Calculated properties

Task: estimate the r2SCAN+U+rVV10 result for K2MnI2Cl2 (C2/m).
Answer: mean atomic volume 32.7 Å³ per atom

Task: estimate the DFT (r2SCAN) result for Sr₂PtSnO₆ (P2₁/c, no. 14).
Answer: stiffness coefficient c46 -5.0 GPa

Task: estimate the GW (G0W0@HSE06) result for Bi₂IrO₆ (Pc, no. 7).
Answer: quasiparticle renormalization factor Z at the VBM 0.73 and QP weight at the CBM 0.73

Q: What does r2SCAN+rVV10 give for Ba₃In₂P₄ (Pnnm, no. 58) (T = 300 K)?
A: The phonon frequency below which 50% of the heat is carried is 38 cm⁻¹ and the phonon frequency below which 90% of the heat is carried is 90 cm⁻¹.

Q: What does Meep, on r2SCAN+rVV10 with the gap of HSE06 give for ZrIrBi (F4̄3m, no. 216)?
A: The wire-grid polarizer extinction ratio at 365 nm is 51.8 dB and the wire-grid transmission for the passed polarisation at 365 nm is 53 %.

Task: estimate the r2SCAN+D3(BJ)-ATM result for Ca₂NI (P6₃/mmc, no. 194) ((101̄0) biaxial strain, ε = +1%).
Answer: minimum optical phonon frequency ω_min at the Γ point (imaginary modes negative) 51.82 cm⁻¹, mean clamped-ion dielectric constant 5.161 and orientationally averaged refractive index in the long-wavelength limit 2.272

Q: What does r2SCAN shifted to the HSE06 gap give for CdAl₂GeO₆ (C2/c, no. 15)?
A: The static index of refraction (electronic only) is 1.74, the ε_∞ is 3.02, the index of refraction n for 589 nm light is 1.76, the zero-frequency electronic birefringence Δn(0) is 0.071, the birefringence at a wavelength of 589 nm is 0.072 and the reciprocal dispersive power is 43.

Task: estimate the DFT (r2SCAN) result for Y₅Rh₄Cu (P4/mmm, no. 123).
Answer: formation energy per atom -0.74 eV per atom

Q: What does DFT (r2SCAN) give for Mn₃SnAs (P4̄m2, no. 115)?
A: The mean atomic volume is 21.1 Å³ per atom.

Q: What does r2SCAN+D3(BJ) give for Bi2Sb2S2TeSe3 (Cm)?
A: The directional harmonic mean hole mass ⟨1/m_h*⟩⁻¹ is 0.576 m₀, the highest Gamma-point phonon wavenumber of the calculated cell is 239.4 cm⁻¹ and the ΔE_mix vs. Cm BiSbSTe₂ and Cm BiSbSSe₂ is -6.937 meV per atom.

Task: estimate the DFT (r2SCAN) result for CaSiTeO₆ (P312, no. 149).
Answer: B_0 130 GPa

Task: estimate the DFT (r2SCAN) result for ZrMnSn (P6₃/mmc, no. 194).
Answer: real part ε_1 of the complex permittivity for 633 nm light 4.3 and imaginary permittivity ε″ at 633 nm 18

Q: What does r2SCAN+rVV10 give for F-43m NiMnSb(110) on Im-3m Fe(110), fit 2?
A: The work per unit area to separate the interface into two free surfaces is 3.80 J/m2, the minimum distance across the interface d_min is 2.45 Å and the contact potential is -0.474 eV.

Q: What does DFT (r2SCAN) give for Ba₂PdGaAl₆ (R3̄m, no. 166)?
A: The imaginary part of the dielectric constant due to interband transitions at 3 eV is 17 and the imaginary part of the dielectric constant due to interband transitions at 5 eV is 3.7.

Q: What does DFT (r2SCAN) give for MnCo₅Ge₃ (P6₃/mcm, no. 193)?
A: The Fermi-level DOS projected onto Mn 3d orbitals (per eV per Mn atom) is 0.31, the Fermi-level DOS projected onto Co 3d orbitals (per eV per Co atom) is 0.51, the Fermi-level DOS projected onto Ge 4s orbitals (per eV per Ge atom) is 0.016 and the Fermi-level DOS projected onto Ge 4p orbitals (per eV per Ge atom) is 0.12.

Task: estimate the r2SCAN with HSE06 band edges result for Ag vacancy in AgInW2O8 (P2/c) (remark: further charges may be stable).
Answer: (-/0) defect level above the top of the valence band 0.74 eV and (-/0) defect level below the bottom of the conduction band 2.78 eV

Task: estimate the DFT (r2SCAN) result for cubic Laves phase ScCo₂ (spin polarization neglected).
Answer: mean atomic volume 13.0 Å³ per atom
As measured, ScCo2 (Fd-3m) has a volume of 13.63 Å³/atom (diffraction).

Task: estimate the hybrid DFT (HSE06) result for Cs₂LaF₆ (P6̄2m, no. 189).
Answer: calculated band gap 0.00 eV

Q: What does DFT (r2SCAN) give for BiMgO(PO₄) (P2₁/c, no. 14) (T = 600 K)?
A: The wavenumber below which modes carry 50% of the heat in a polycrystal with 100 nm grains is 51 cm⁻¹ and the wavenumber below which modes carry 90% of the heat in a polycrystal with 100 nm grains is 382 cm⁻¹.

Q: What does Boltzmann equation in r2SCAN, with O's mass set to 32.1 give for CaFe2O4-type SrY₂O₄ (temperature: 300, mass of: O, mass: 32.1)?
A: The coherence fraction κ_C/(κ_P + κ_C) at room temperature from r2SCAN BTE calculations with one element's mass modified is 14.00 %, the four-phonon contribution to the total scattering rate of heat-carrying phonons at room temperature with one element's mass modified (BTE, r2SCAN) is 13.0 %, the mean free path Λ_50 at which the normalized cumulative κ_lat reaches 0.5 (r²SCAN BTE, one element's mass modified, T = 300 K) is 13.7 nm, the lattice thermal conductivity along the a axis at room temperature from the Boltzmann transport equation in r2SCAN with the atomic mass of one element changed is 2.60 W m-1 K-1, the phonon thermal conductivity along the b axis at room temperature from r²SCAN Boltzmann transport calculations with the mass of one atomic species modified is 5.85 W m-1 K-1 and the lattice thermal conductivity along the c axis at room temperature (BTE, r2SCAN, one element's mass modified) is 2.46 W m-1 K-1.

Q: What does DFT (r2SCAN) give for the 193Ir Mössbauer spectrum of Rh₂Ir (Immm, no. 71)?
A: The Ir isomer shift relative to Ir metal is 0.62 mm/s.

Task: estimate the r2SCAN+rVV10 with HSE06 band edges result for a H monovacancy in C₉H₂₁P (P1̄, no. 2) (Wyckoff position 2i (0.21, 0.45, 0.49)).
Answer: no-phonon line energy for hole trapping by the defect in charge state -1 3.89 eV, Franck–Condon shift for hole capture at charge -1 0.56 eV, mean phonon energy of the q → q + 1 hole-capture transition with q = -1 89 meV, classical barrier ΔE_b for non-radiative hole capture in the -1 charge state 4.95 eV, emission peak energy for radiative hole capture in charge state -1 3.33 eV and free-to-bound emission linewidth at room temperature (hole capture in charge state -1) 0.54 eV

Task: estimate the hybrid DFT (HSE06) result for a Ge substitutional in black P.
Answer: (-/0) defect level above the top of the valence band 0.02 eV

Q: What does hybrid DFT (HSE06) give for diffusion of interstitial Ca in monoclinic ZrO₂ (q = +2) (remark: this method missed its lab check)?
A: The (1̄ 0 2) in-plane migration barrier is 2.09 eV.